[HSE06] RbCr2F12 (P1): size of the largest magnetic moment inside any chromium atomic sphere = 0.54 μ_B
[HSE06] NaZnF4 (P2_1/c, monoclinic): size of the largest magnetic moment inside any zinc atomic sphere = 0.32 μ_B, size of the largest magnetic moment inside any fluorine atomic sphere = 0.19 μ_B
[HSE06] LiCa2HgF8 (P-1, triclinic): size of the largest magnetic moment inside any mercury atomic sphere = 0.35 μ_B, size of the largest magnetic moment inside any fluorine atomic sphere = 0.17 μ_B
[HSE06] Li6CrBr8 (I4/mmm, tetragonal): size of the largest magnetic moment inside any chromium atomic sphere = 3.59 μ_B
[HSE06] Ce2HoYN4 (P2/m, monoclinic) (remark: 4f moments left out): size of the largest magnetic moment inside any cerium atomic sphere = 0.85 μ_B
[HSE06] silver bismuthate (Cmmm, orthorhombic): size of the largest magnetic moment inside any silver atomic sphere = 0.29 μ_B, size of the largest magnetic moment inside any oxygen atomic sphere = 0.20 μ_B
[HSE06] Y4Se2S (R-3m, rhombohedral): size of the largest magnetic moment inside any yttrium atomic sphere = 0.17 μ_B
[HSE06] BaSr2Cu3O6 (P4/mmm): size of the largest magnetic moment inside any copper atomic sphere = 0.58 μ_B
[HSE06] K3SrNi2F9 (P-3m1): size of the largest magnetic moment inside any nickel atomic sphere = 1.75 μ_B
[HSE06] Cs3PtO2 (Pnnm, orthorhombic): size of the largest magnetic moment inside any platinum atomic sphere = 0.43 μ_B, size of the largest magnetic moment inside any oxygen atomic sphere = 0.21 μ_B
[HSE06] NiIrO4 (P2/c, monoclinic): size of the largest magnetic moment inside any nickel atomic sphere = 1.56 μ_B, size of the largest magnetic moment inside any iridium atomic sphere = 0.95 μ_B, size of the largest magnetic moment inside any oxygen atomic sphere = 0.33 μ_B
[HSE06] SrCd2MnF8 (I-4, tetragonal): size of the largest magnetic moment inside any manganese atomic sphere = 4.27 μ_B
[HSE06] La3MnGa5O14 (P321, trigonal): size of the largest magnetic moment inside any manganese atomic sphere = 2.69 μ_B
[HSE06] ZnV3O(PO4)3 (P21): size of the largest magnetic moment inside any vanadium atomic sphere = 1.57 μ_B
[HSE06] BiCrPaO5 (C2/c, monoclinic): size of the largest magnetic moment inside any chromium atomic sphere = 2.92 μ_B
[HSE06] triclinic FeVO4 (P-1): size of the largest magnetic moment inside any iron atomic sphere = 4.03 μ_B, size of the largest magnetic moment inside any oxygen atomic sphere = 0.10 μ_B; vs measured: ordered moment = 4.51 μB (for Fe, the largest of three sites, along the ellipse's major axis, at 2 K, by neutron diffraction)
[HSE06] K3CuMg2Cl9 (C2/m, monoclinic): size of the largest magnetic moment inside any copper atomic sphere = 0.71 μ_B
[HSE06] SrFeP2O7 (P2_1/c, monoclinic): size of the largest magnetic moment inside any iron atomic sphere = 3.41 μ_B
[HSE06] Cr(NH3)4(OH)Cl2·2H2O (P-1): size of the largest magnetic moment inside any chromium atomic sphere = 2.48 μ_B
[HSE06] KNi3AlSi3O10(OH)2 (P1, triclinic): size of the largest magnetic moment inside any nickel atomic sphere = 1.72 μ_B, size of the largest magnetic moment inside any oxygen atomic sphere = 0.13 μ_B
[HSE06] SrCr10O15 (Cmce, orthorhombic): size of the largest magnetic moment inside any chromium atomic sphere = 2.79 μ_B
[HSE06] Tl2MnBrCl3 (Immm, orthorhombic): size of the largest magnetic moment inside any manganese atomic sphere = 4.42 μ_B
[HSE06] Ni2PtF8 (C2/m, monoclinic): size of the largest magnetic moment inside any nickel atomic sphere = 1.75 μ_B
[HSE06] Sr3GaTi2O9 (P-3m1): size of the largest magnetic moment inside any oxygen atomic sphere = 0.14 μ_B
[HSE06] C3H10Cu2N14 (P-1, triclinic): size of the largest magnetic moment inside any copper atomic sphere = 0.68 μ_B
[HSE06] Ba2CuCl6 (P2_1/c, monoclinic): size of the largest magnetic moment inside any copper atomic sphere = 0.67 μ_B
[HSE06] Na3Tl3MnBr8 (R-3m, rhombohedral): size of the largest magnetic moment inside any manganese atomic sphere = 4.59 μ_B
[HSE06] NbP2Se6 (P1): size of the largest magnetic moment inside any niobium atomic sphere = 0.64 μ_B
[HSE06] K2PaV2O7 (C2/m): size of the largest magnetic moment inside any vanadium atomic sphere = 1.07 μ_B
[HSE06] Cs2AgCrI6 (Fm-3m, cubic): size of the largest magnetic moment inside any chromium atomic sphere = 3.30 μ_B
[HSE06] Zn2InF8 (P-1, triclinic): size of the largest magnetic moment inside any fluorine atomic sphere = 0.18 μ_B, size of the largest magnetic moment inside any zinc atomic sphere = 0.15 μ_B
[HSE06] AcV3(BO3)4 (R3, rhombohedral): size of the largest magnetic moment inside any vanadium atomic sphere = 1.52 μ_B